Simulation summary

crystal & space group & system & theory & remark & result & lab value \\
\hline
Co2Al2Si & P-3m1, trigonal & - & r²SCAN & - & resistivity–mean free path product 9.9 10⁻¹⁶ Ω m²; ρλ along the best axis 8.6 10⁻¹⁶ Ω m²; worst-axis ρλ product 14.2 10⁻¹⁶ Ω m²; degree of current spin polarization (negative when minority-spin dominated) 0.00 % & - \\
CuInSiS4 & I-4 & (110) surface, ending in S over Si, from the bulk band edges & HSE & - & surface ionization potential (IP) 6.72 eV & - \\
Nb3Be2 & P4/mbm, tetragonal & - & r²SCAN & - & principal EFG component Vzz at the Be site 0.11 ×10²¹ V/m²; asymmetry parameter η of the Be EFG tensor 0.02; abs(CQ) for Be 0.136 MHz; highest zero-field quadrupole resonance frequency of the Be nuclei 0.068 MHz & - \\
RbAg2AuS2 & C2/m, monoclinic & - & r²SCAN+rVV10 & - & calculated spin-orbit-corrected direct band-gap energy 2.24 eV & - \\
Mn3O4 & I41/amd & - & RPBE, under hydrostatic pressure & - & bulk elastic modulus 90 GPa & bulk modulus = 134 GPa (tetragonal spinel, powder, high-pressure XRD) \\
monoclinic HfO2 & P21/c & In on Hf's site & r²SCAN with HSE06 band edges & further charges may be stable & number of unpaired electrons (q = +1) 0.00; number of unpaired electrons (q = 0) 1; number of unpaired electrons (q = -1) 0.00 & - \\
hexagonal Y2O2S & P-3m1 & electrons & HSE06 + SOC & - & absolute Seebeck coefficient S(T = 600 K) at doping level N = 1e+18 cm⁻³ -596 μV K⁻¹; absolute Seebeck coefficient S(T = 600 K) at doping level N = 1e+19 cm⁻³ -399 μV K⁻¹; absolute Seebeck coefficient S(T = 600 K) at doping level N = 1e+20 cm⁻³ -211 μV K⁻¹; absolute Seebeck coefficient S(T = 600 K) at doping level N = 1e+21 cm⁻³ -80 μV K⁻¹ & - \\
Ba2Pd(PO4)2 & C2/m, monoclinic & - & r²SCAN + SOC & The holes are so heavy that they may hop rather than move in bands, which the calculation assumes & intrinsic conductivity normalised by the relaxation time τ at 900 K 0.00014 ×10¹⁸ per Ω m s & - \\